Simulation summary

Crystal & Space group & Theory & EPC constant λ & measured \\
\hline
copper disulphide & Pa-3, #205 & linear response in PBEsol & 0.50 & electron–phonon coupling constant 0.47 (by McMillan's formula, from Tc and the Debye temperature) \\
CaScAl₄ & R-3m, #166 & linear response in PBEsol & 0.32 & - \\
Zr4CN3 & Pm-3m & linear response in PBEsol & 0.54 & - \\
CuTiS₂ & P6₃mc, #186 & linear response in PBEsol & 0.71 & - \\
CuGaAl & F-43m, #216 & linear response in PBEsol & 0.31 & - \\
RaBaSb & I4/mmm, #139 & linear response in PBEsol & 0.59 & - \\
RbHg₂ & Imma, #74 & linear response in PBEsol & 0.70 & - \\
Ba₃Ag₂ & I4/mmm, #139 & linear response in PBEsol & 0.52 & - \\